When AlMo₂WN₄ (P3m1, #156) is calculated with PBEsol, the atomic volume is 11 Å³ per atom. When Y2Co5P2 (P4/mmm) is calculated with PBEsol, the atomic volume is 14 Å³ per atom. We ran r2SCAN on Mn₂Ti₃ (P4/mmm, #123) and found that its atomic volume is 14 Å³ per atom. We ran r2SCAN on Os₇U₄Si₆ (I4/mmm, #139) and found that its atomic volume is 17 Å³ per atom. When MnYNaBr₆ (P3̄1c, #163) is calculated with r2SCAN+U+rVV10, the atomic volume is 30 Å³ per atom. We ran r2SCAN on PtFe₃B₂ (Fmm2, #42) and found that its atomic volume is 10 Å³ per atom. We ran PBEsol on zinc-blende aluminum antimonide (-3.6% biaxial strain in the (001) plane) and found that its atomic volume is 28 Å³ per atom. As measured, unstrained AlSb (F-43m) has a volume of 28.86 Å³/atom (diffraction). When PtZnBaTe₃ (Pnma, #62) is calculated with r2SCAN, the atomic volume is 33 Å³ per atom. We ran HSE06 on AlCuY₂ (Fm3̄m, #225) and found that its atomic volume is 23 Å³ per atom. We ran r2SCAN+rVV10 on Bi₃Ir₄Hf₄Sb (P4̄3m, #215) and found that its atomic volume is 22 Å³ per atom. When Mn₂B₂Al MAB phase (Cmmm, #65) is calculated with PET-OMat-S (machine-learned potential), the atomic volume is 9 Å³ per atom. Experimentally, it has a volume of 9.35 Å³/atom (diffraction). We ran r2SCAN on ZnMgCa₃ (Pm3̄m, #221) and found that its atomic volume is 31 Å³ per atom.